Computed values

formula & space group & case & theory & volume [Å³/atom] & expt. \\
\hline
orthorhombic MgCdZn₂Se₄ & No. 25 & - & PET-OMAD-S (machine-learned potential) & 25 & - \\
Na2CeTiSe4 & P2/m & - & r2SCAN & 25 & - \\
orthorhombic CaCuIn₂ & No. 63 & - & PET-OMat-S (machine-learned potential) & 23 & volume 22.09 Å³/atom (diffraction) \\
tetragonal Ga₂PN & No. 123 & -1.2% biaxial strain in the (001) plane & HSE06 & 13 & - \\
NiPd8Ag2 & C2/m & - & r2SCAN & 15 & - \\
orthorhombic Ti₆NiC₄ & No. 63 & - & r2SCAN & 12 & - \\
triclinic Be₂Zn₃CdSe₃STe₂ & No. 1 & - & PBEsol & 22 & - \\
tetragonal La₅LiS₈ & No. 82 & - & PBEsol & 23 & - \\
Cs2MgCl4 & Fd-3m & - & r2SCAN & 38 & Cs2MgCl4 (Pnma): volume 34.72 Å³/atom (diffraction) \\
orthorhombic Y₄S₃O₄ & No. 38 & - & PBEsol & 16 & - \\
tetragonal La₈Mg & No. 139 & - & r2SCAN & 36 & - \\
tetragonal MgSc₂Zr & No. 123 & - & vdW-DF3-opt2 & 23 & - \\
trigonal Hf₄ZrS₉Te & No. 156 & +1% biaxial strain in the (0001) plane & rev-vdW-DF2 & 23 & - \\
Sc3Rh3Ge2Si & P-62m & - & PBEsol & 16 & - \\
monoclinic Ag₂HgGeSe₃Te & No. 8 & at 2 GPa & r2SCAN+SOC & 26 & - \\
rhombohedral RbZn₂BO₃Cl₂ & No. 155 & at 1.5 GPa & r2SCAN & 21 & - \\